Within DFT (r2SCAN), hexagonal Zr3Ti (P63/mmc) is found to have a formation enthalpy of 0.04 eV atom⁻¹.
monoclinic Sb2SeSI2 (Pm) was studied in r2SCAN+rVV10, where its formation enthalpy equals -0.34 eV atom⁻¹.
Ni5Ga3 (Pbam) was studied in DFT (r2SCAN), where its 3d orbital population per Ni atom (occupied states) equals 8.9, its occupied Ni 3d band center relative to the Fermi level equals -2.14 eV, its 4s orbital population per Ga atom (occupied states) equals 1.2, its occupied Ga 4s band center relative to the Fermi level equals -7.72 eV, its 4p orbital population per Ga atom (occupied states) equals 2.5 and its occupied Ga 4p band center relative to the Fermi level equals -4.62 eV.
antiperovskite Ca3PN (Pnma) was studied in DFT (r2SCAN), where its Bader partial charge averaged over Ca sites equals 1.40 e, its Bader partial charge averaged over P sites equals -2.14 e and its Bader partial charge averaged over N sites equals -2.06 e.
SrMg3(P2O7)2 (P21/c) (at 600 K) was studied in DFT (r2SCAN), where its lattice contribution to the thermal conductivity equals 2.1 W m⁻¹ K⁻¹, its monoisotopic lattice thermal conductivity equals 2.1 W m⁻¹ K⁻¹, its lattice thermal conductivity including grain-boundary scattering (100 nm grains) equals 1.9 W m⁻¹ K⁻¹, its lattice thermal diffusivity αL equals 0.67 mm²/s, its CV equals 3.10 MJ/(m³ K) and its heat-capacity-weighted anharmonic phonon linewidth as a percentage of frequency equals 3.4.
Within hybrid DFT (HSE06), tetragonal Ce2NiO2Se2 (P-4m2) is found to have a computed band gap of 0.00 eV.
Within DFT (r2SCAN), a monoclinic Hf2NiAs(100) slab (P21/m) (NM calculation) is found to have an electron work function of 4.23 eV.
AgAuF6 (P312) (at 300 K) was studied in DFT (r2SCAN), where its heat-carrier mean free path (median) equals 5.3 nm, its median heat-carrier speed equals 1.8 km s⁻¹ and its median τ of heat-carrying phonons equals 3.5 ps.
Within r2SCAN+SOC, holes in ZrSnF6 (P2/c) is found to have a peak thermoelectric power factor per relaxation time at 300 K of 7.6 ×10¹⁰ W/(m K² s), a peak thermoelectric power factor per relaxation time at 600 K of 17 ×10¹⁰ W/(m K² s) and a peak thermoelectric power factor per relaxation time at 900 K of 22 ×10¹⁰ W/(m K² s).
tetragonal CdZnO2 (P-4m2) was studied in PBEsol0+SOC, where its computed direct band gap equals 2.019 eV.
Within PBEsol+DMFT, cubic FeIr3 (Pm-3m) (uniaxial [110] strain of +2.25%) is found to have a largest persistent d-electron local moment in the paramagnet of 0.933 μB, a largest unscreened (instantaneous) d-shell local moment of 2.086 μB and a ratio of the quasiparticle effective mass to the band mass of 1.482.
cubic Mg6GeO8 (Fm-3m) (+1.6% (001) biaxial strain, out-of-plane dimension fixed) was studied in DFT (r2SCAN) (remark: doubtful: two programs disagree under PBEsol), where its harmonic average of the effective mass of holes over crystal directions equals 1.245 m₀.
Within hybrid DFT (HSE06), rhombohedral NaTlCl3 (R3) is found to have a computed min. direct gap of 2.89 eV, a computed band gap with SOC of 2.79 eV and a computed smallest direct gap including spin–orbit coupling (SOC) of 2.90 eV.
monoclinic BeZn2SeTeS (Cm) was studied in DFT-PBEsol, where its computed band gap equals 1.39 eV.
Within DFT (r2SCAN), monoclinic Ge2SeS3 (Cm) is found to have a RI for light linearly polarised in the direction θ = 57° (from z), φ = 180° (from x) of 1.952, a RI for light linearly polarised in the direction θ = 33° (from z), φ = 0° (from x) of 2.073 and a refractive index for polarisation parallel to the b-axis of 2.485.
An In substitutional on Cd (InCd) in orthorhombic Cd3TeS2 (Fdd2) (Wyckoff site 16b, x = 0.02, y = 0.08, z = 0.51) was studied in hybrid DFT (HSE06), where its donor level (+1/0) above Ev equals 1.65 eV and its donor ionization energy (+1/0) equals 0.02 eV.
Within DFT (r2SCAN), orthorhombic InBiO4 (Cmcm) is found to have a V/N of 15.2 Å³/atom.
Within DFT (r2SCAN), rhombohedral YNi2Cu (R-3m) is found to have an electronic density of states at the Fermi level N(EF) of 0.47 per eV per atom.
Interstitial Zn (Zn_i) in triclinic Hf3ZrO8 (P-1) was studied in r2SCAN, against HSE06's band edges, where its donor depth below Ec equals 1.40 eV and its energy separation between the deepest defect level and the nearest band edge equals 1.40 eV.
monoclinic GdLu3S6 (P21/m) (calculated at 600 K) was studied in DFT (r2SCAN), where its lattice contribution to the thermal conductivity equals 1.7 W m⁻¹ K⁻¹, its monoisotopic lattice thermal conductivity equals 1.7 W m⁻¹ K⁻¹, its lattice thermal conductivity including grain-boundary scattering (100 nm grains) equals 1.4 W m⁻¹ K⁻¹, its lattice thermal diffusivity αL equals 0.91 mm²/s, its CV equals 1.83 MJ/(m³ K) and its heat-capacity-weighted anharmonic phonon linewidth as a percentage of frequency equals 3.9.
Within hybrid DFT (HSE06), cubic trisilver arsenate (P-43n) is found to have a computed band gap of 1.25 eV. As measured, it has an optical gap of 1.55 eV (from a Tauc plot for direct transitions, at an unstated temperature, by diffuse reflectance, on a powder).
Within r2SCAN+rVV10, triclinic C5H14AsF3O2P2 (P-1) is found to have an effective mass of holes at 5° to the c-axis of 1.9 m₀, an effective hole mass at 8 degrees from the direction perpendicular to the a–c plane of 7.2 m₀ and a m* of holes at 16° from the a-axis of 20 m₀.
Within r2SCAN+rVV10, CuZn(110) on top of Y2SiO5(−111) is found to have a vertical distance across the interface of 2.04 Å.
AlB2-type MnB2 (P6/mmm) (+2.25% shear strain between [1-100] and [0001]) was studied in hybrid DFT (HSE06), where its computed band gap equals 0.00 eV. In experiments on unstrained MnB2 (P6/mmm), the band gap is 0 eV (a metal, no gap).
Within r2SCAN+rVV10 shifted to the HSE06 gap, monoclinic Ba6Sb3P (P21/c) is found to have a n∞ of 2.80, an ion-clamped dielectric constant of 7.87, a real part of the complex refractive index at 589 nm of 3.78, a long-wavelength refractive-index anisotropy of 0.093, a Δn(589 nm) of 0.269 and an optical absorption edge at 1 μm⁻¹ (direct transitions only) of 1.53 eV.
rhombohedral CaPtAl2 (R3m) was studied in DFT (r2SCAN), where its absorptive part of the interband relative permittivity at 0.5 eV equals 13, its absorptive part of the interband relative permittivity at 0.75 eV equals 34, its absorptive part of the interband relative permittivity at 1 eV equals 25, its absorptive part of the interband relative permittivity at 1.25 eV equals 17, its absorptive part of the interband relative permittivity at 1.5 eV equals 11 and its absorptive part of the interband relative permittivity at 2 eV equals 11.
The (110) surface of AgGeNbO5 (C2/c) (ending in O over AgGeO) was studied in DFT (r2SCAN), where its surface energy per unit area equals 0.80 J/m^2.
Sc2Pt3Ge2 (Pbam) was studied in DFT (r2SCAN), where its absorptive part of the interband relative permittivity at 3 eV equals 17 and its absorptive part of the interband relative permittivity at 5 eV equals 11.
Within DFT (r2SCAN), tetragonal Ti2VFe5B2 (P4/mbm) is found to have a magnetic moment of 0.05 μ_B/atom.
Li8HgGa2 (R-3m) was studied in DFT (r2SCAN), where its smallest gallium–gallium separation d_min equals 2.55 Å, its smallest lithium–lithium separation d_min equals 2.60 Å, its shortest Li–Ga distance equals 2.77 Å and its shortest Li–Hg distance equals 2.79 Å.
Tl2CuBrCl3 (Cmmm) was studied in r2SCAN+U+rVV10, where its E above hull equals 39 meV per atom, its crystal density equals 6.12 g/cm3 and its heat of formation with spin-orbit effects included equals -0.847 eV atom⁻¹.
Positive charge carriers (holes) in monoclinic BaSe2F10 (C2/c) was studied in r2SCAN+SOC, where its 300 K Seebeck coefficient when doped to 1e+18 carriers per cubic centimeter equals 755 uV/K, its 300 K Seebeck coefficient when doped to 1e+19 carriers per cubic centimeter equals 556 uV/K, its 300 K Seebeck coefficient when doped to 1e+20 carriers per cubic centimeter equals 359 uV/K and its 300 K Seebeck coefficient when doped to 1e+21 carriers per cubic centimeter equals 166 uV/K.